DFT results

We ran DFT-HSE06 on PuHBr$_{4}$ (space group P$\bar{1}$, #2) and found that its calculated minimum direct band gap is 3.06 eV.
When calcium thiosilicate (Ca$_{2}$SiS$_{4}$) (space group P2$_{1}$/m, #11) is calculated with DFT-HSE06, the calculated minimum direct band gap is 3.85 eV and the calculated band gap in the presence of spin-orbit coupling is 3.54 eV.
We ran DFT-HSE06 on Mg3HgS4 (space group P-43m) and found that its calculated minimum direct band gap is 3.02 eV and its calculated band gap in the presence of spin-orbit coupling is 2.98 eV.
We ran DFT-HSE06 on Tl$_{3}$OF (space group P2$_{1}$/m, #11) and found that its calculated minimum direct band gap is 1.45 eV, its calculated band gap in the presence of spin-orbit coupling is 1.02 eV and its calculated smallest direct gap including spin–orbit coupling (SOC) is 1.36 eV.
When Mo$_{2}$OCl$_{8}$ (space group C2/m, #12) is calculated with DFT-HSE06, the calculated minimum direct band gap is 1.10 eV.
We ran DFT-HSE06 on magnesium difluoride (MgF$_{2}$) (space group Imma, #74) and found that its calculated minimum direct band gap is 8.67 eV and its calculated band gap in the presence of spin-orbit coupling is 8.60 eV. In the lab, MgF2 (P42/mnm) shows an optical gap of 11.8 eV (single crystal, approximate one-photon absorption edge) and a band gap of 12.2 eV.
We ran DFT-HSE06 on BaSc$_{4}$Si$_{5}$O$_{17}$ (space group P2$_{1}$/m, #11) and found that its calculated minimum direct band gap is 6.49 eV and its calculated band gap in the presence of spin-orbit coupling is 6.44 eV.
We ran DFT-HSE06 on Cs3KS4 (space group Immm) and found that its calculated minimum direct band gap is 2.57 eV and its calculated band gap in the presence of spin-orbit coupling is 2.43 eV.
We ran DFT-HSE06 on C$_{11}$H$_{10}$ClNO$_{3}$ (space group P2$_{1}$, #4) and found that its calculated minimum direct band gap is 3.68 eV and its calculated band gap in the presence of spin-orbit coupling is 3.68 eV.
When CsPdHCl$_{6}$ (space group P$\bar{1}$, #2) is calculated with DFT-HSE06, the calculated minimum direct band gap is 2.29 eV and the calculated band gap in the presence of spin-orbit coupling is 2.25 eV.
When ordered CaHg$_{0.5}$Cd$_{0.5}$S$_{2}$ (space group R$\bar{3}$m, #166) is calculated with DFT-HSE06, the calculated minimum direct band gap is 2.68 eV.
We ran RPBE on Cs2AgBiBr6 (space group Fm-3m) and found that its calculated minimum direct band gap is 2.35 eV. As measured, Cs2AgBiBr6 (Fm-3m) has a smallest direct gap of 2.5 eV (film, optical absorption).